r2SCAN run on Na3CaCe2S6 (C2/m) finished: mean atomic volume = 23.8 A^3/atom
r2SCAN run on Ba2CuWO6 (I4/mmm) (remark: without LO-TO splitting) finished: highest Γ-point phonon frequency = 819 cm^-1; vs experiment: Ba2CuWO6 (I4/m): highest zone-centre phonon 836.5 cm⁻¹ (polycrystal, 295 K, Raman)
r2SCAN run on CuAgAu2 (Pmm2) finished: Cu 3d partial density of states at the Fermi level per eV per Cu atom = 0.10, Ag 4d partial density of states at the Fermi level per eV per Ag atom = 0.046, Au 5d partial density of states at the Fermi level per eV per Au atom = 0.063
r2SCAN run on BaCuBi (P63/mmc) finished: mean atomic volume = 30.9 A^3/atom; vs experiment: volume 30.43 Å³/atom (diffraction)
r2SCAN run on tricopper silicide (I4/mmm) finished: high-energy cut-off of the phonon spectrum = 38 meV
r2SCAN+rVV10 run on Rh(111) on Sr2TiO4(001) (K2NiF4 structure) (remark: this method failed a lab check: a work of adhesion's change between two substrates) finished: ideal work of separation = 1.13 J m⁻², W_ad (capped at 2γ_metal) = 1.13 J m⁻², contact angle (CA) = 125 deg
r2SCAN run on YAgPb (P-62m) finished: interband part of Im ε(ω) at a photon energy of 3 eV = 17, interband part of Im ε(ω) at a photon energy of 5 eV = 7.1
r2SCAN+rVV10 run on FeMoCo16 (C2/m) finished: magnetization M = 1.69 Bohr magnetons per atom
r2SCAN+U run on SrMoF5 (C2/c) finished: Pugh's ductility index (B/G) = 2.99, speed of sound (longitudinal) = 5.08 km s⁻¹, transverse acoustic velocity = 2.44 km s⁻¹, average sound velocity = 2.75 km s⁻¹, Debye characteristic temperature = 315 K, amorphous limit of the lattice thermal conductivity = 0.82 W/(m K)
r2SCAN run on NdRh3Sb2 (11-3) (C2/m) finished: surface energy γ = 1.17 J m⁻²
r2SCAN+rVV10 run on BiAsTeSe2 (R3m), 300 K finished: cubic anharmonicity of the forces at classical thermal amplitudes as a percentage of the harmonic term = 19, 4ph percentage of the scattering rate of heat-carrying modes = 8, percentage of lattice thermal conductivity from wave-like tunnelling = 15
PET-OMat-S (machine-learned potential) run on Co4ZnGa3 (R-3m) finished: lowest ω_opt(Γ) (< 0 if imaginary) = 123.9 cm^-1